SevenNet-0 (machine-learned potential) run on tetragonal Ag₂InSn (space group P4/mmm, #123) (remark: doubtful: it relaxed to a cell whose proportions differ from the given one's by over 8%) finished: elastic constant C11 = 57.50 GPa, elastic constant C12 = 52.75 GPa, elastic constant C13 = 51.79 GPa, elastic constant C33 = 70.98 GPa, elastic constant C44 = 2.51 GPa
PET-OMAD-S (machine-learned potential) run on cubic AgCuAl₂ (space group Fm-3m, #225), on the lattice of RhCuAl2 finished: elastic constant C11 = 172.4 GPa, elastic constant C12 = 190.5 GPa, elastic constant C44 = 64.96 GPa
PBEsol run on tetragonal NbAlC (space group P4/nmm, #129) (remark: doubtful: the cell is unstable against strain in DFT) finished: elastic constant C11 = 306.6 GPa, elastic constant C12 = 214.8 GPa, elastic constant C13 = 99.35 GPa, elastic constant C33 = 157.7 GPa, elastic constant C44 = -16.20 GPa
MACE-MPA-0 (machine-learned potential) run on hexagonal AuIn₂Sn (space group P-6m2, #187) finished: elastic constant C11 = 31.17 GPa, elastic constant C12 = 40.17 GPa, elastic constant C13 = 37.32 GPa, elastic constant C33 = 63.44 GPa, elastic constant C44 = 3.54 GPa
PBE run on tetragonal SrSnN₂ (space group P4/nmm, #129) (remark: doubtful: the cell is unstable against strain in DFT) finished: elastic constant C11 = 109.1 GPa, elastic constant C12 = 142.9 GPa, elastic constant C13 = 50.46 GPa, elastic constant C33 = 174.8 GPa, elastic constant C44 = 43.98 GPa
PET-OMAD-S (machine-learned potential) run on rutile SnO₂ (space group P4₂/mnm, #136), at 3 GPa finished: elastic constant C11 = 160.7 GPa, elastic constant C12 = 250.8 GPa, elastic constant C13 = 151.0 GPa, elastic constant C33 = 406.6 GPa, elastic constant C44 = 89.77 GPa; vs measured: SnO2 (P42/mnm) at ambient pressure: C12 = 177 GPa (single crystal, ultrasonic pulse superposition), C33 = 449 GPa (single crystal, ultrasonic pulse superposition); SnO2 (cassiterite (rutile structure), P42/mnm) at ambient pressure: C11 = 261.7 GPa (298 K), C13 = 155.5 GPa (298 K), C44 = 103.1 GPa (298 K)
LDA run on tetragonal SnZnSe₂ (space group P-4m2, #115) (remark: doubtful: the cell is unstable against strain in DFT) finished: elastic constant C11 = 55.47 GPa, elastic constant C12 = 29.39 GPa, elastic constant C13 = 49.23 GPa, elastic constant C33 = 85.32 GPa, elastic constant C44 = -79.81 GPa
MACE-MPA-0 (machine-learned potential) run on cubic Cu₃OI (space group Pm-3m, #221) finished: elastic constant C11 = 69.52 GPa, elastic constant C12 = 71.51 GPa, elastic constant C44 = 7.89 GPa
r2SCAN run on tetragonal RuAgCu₂ (space group P4/mmm, #123) (remark: doubtful: the cell is unstable against strain in DFT) finished: elastic constant C11 = 313.8 GPa, elastic constant C12 = 37.69 GPa, elastic constant C13 = 147.5 GPa, elastic constant C33 = 319.4 GPa, elastic constant C44 = 84.60 GPa
PBEsol run on cubic GaSb finished: elastic constant C11 = 78.59 GPa, elastic constant C12 = 36.28 GPa; vs measured: C11 = 88.39 GPa (single crystal, 298 K), C12 = 40.23 GPa (single crystal, 300 K)
PBEsol run on rhombohedral In (space group R-3m, #166) finished: elastic constant C11 = 42.98 GPa, elastic constant C12 = 30.34 GPa, elastic constant C13 = 47.78 GPa, elastic constant C33 = 52.05 GPa, elastic constant C44 = 12.51 GPa, highest zone-centre vibration of the computed cell = 137.2 cm⁻¹
r2SCAN+D3(BJ)-ATM run on cubic Al₂Sn (space group Fm-3m, #225) (remark: doubtful: the cell is unstable against strain in DFT) finished: elastic constant C11 = 28.07 GPa, elastic constant C12 = 61.53 GPa, elastic constant C44 = -22.53 GPa
PBEsol run on hexagonal Au₂PdSn (space group P-6m2, #187) (remark: doubtful: the cell is unstable against strain in DFT) finished: elastic constant C11 = 102.4 GPa, elastic constant C12 = 126.7 GPa, elastic constant C13 = 107.9 GPa, elastic constant C33 = 156.1 GPa, elastic constant C44 = 31.80 GPa
PBE run on Rb2ScInF6 (space group Fm-3m) finished: elastic constant C11 = 59.69 GPa, elastic constant C12 = 19.74 GPa, elastic constant C44 = 0.19 GPa
PBE run on tetragonal PbZnS₂ (space group P-4m2, #115) (remark: doubtful: the cell is unstable against strain in DFT) finished: elastic constant C11 = 62.33 GPa, elastic constant C12 = 28.05 GPa, elastic constant C13 = 43.86 GPa, elastic constant C33 = 77.68 GPa, elastic constant C44 = -30.63 GPa
AM05 run on trigonal AgSn₃ (space group P-3m1, #164) (remark: doubtful: the cell is unstable against strain in DFT) finished: elastic constant C11 = 67.24 GPa, elastic constant C12 = 58.37 GPa, elastic constant C13 = 43.63 GPa, elastic constant C33 = 96.36 GPa, elastic constant C44 = -11.46 GPa
PBE+U run on Pb2TiSnO6 (space group Fm-3m) finished: elastic constant C11 = 266.1 GPa, elastic constant C12 = 104.2 GPa, elastic constant C44 = -8.41 GPa, highest zone-centre vibration of the computed cell = 767.2 cm⁻¹
PBE+D3 run on tetragonal RbSe₂ (space group I4/mmm, #139) (remark: doubtful: the cell is unstable against strain in DFT) finished: elastic constant C11 = 15.59 GPa, elastic constant C12 = 15.23 GPa, elastic constant C13 = 2.03 GPa, elastic constant C33 = 23.43 GPa, elastic constant C44 = -15.93 GPa
PBEsol+D3 run on tetragonal Ca₂ZnP₂ (space group I4/mmm, #139) finished: elastic constant C11 = 96.22 GPa, elastic constant C12 = 40.58 GPa, elastic constant C13 = 6.94 GPa, elastic constant C33 = 111.5 GPa, elastic constant C44 = -41.67 GPa
SevenNet-0 (machine-learned potential) run on trigonal Cu₂ZnSiO₄ (space group P-3m1, #164) finished: elastic constant C11 = 184.2 GPa, elastic constant C12 = 78.40 GPa, elastic constant C13 = 114.3 GPa, elastic constant C33 = 426.1 GPa, elastic constant C44 = -3.23 GPa
r2SCAN run on cubic Zn₂SnO₄ (space group Fd-3m, #227), on the lattice of Cd2SnO4 finished: elastic constant C11 = 36.72 GPa, elastic constant C12 = 78.36 GPa, elastic constant C44 = 72.57 GPa
PET-OMAD-S (machine-learned potential) run on cubic Ti (space group Fm-3m, #225) finished: elastic constant C11 = 87.37 GPa, elastic constant C12 = 103.5 GPa, elastic constant C44 = 50.33 GPa
rev-vdW-DF2 run on BN (space group P-6m2), -3% biaxial strain in the (0001) plane finished: elastic constant C11 = 1069 GPa, elastic constant C12 = 329.9 GPa, elastic constant C13 = 17.38 GPa, elastic constant C33 = 37.22 GPa, elastic constant C44 = -13.12 GPa
MACE-MPA-0+D3(BJ) (machine-learned potential) run on GaSbCl3I3 (space group P3) finished: elastic constant C11 = 23.17 GPa, elastic constant C12 = 9.79 GPa, elastic constant C13 = 1.89 GPa, elastic constant C33 = 10.26 GPa, elastic constant C44 = 0.07 GPa
PBEsol run on rhombohedral HfSiC₂ (space group R3m, #160) (remark: doubtful: the cell is unstable against strain in DFT) finished: elastic constant C11 = 291.5 GPa, elastic constant C12 = 97.86 GPa, elastic constant C13 = 99.71 GPa, elastic constant C33 = 373.8 GPa, elastic constant C44 = -15.22 GPa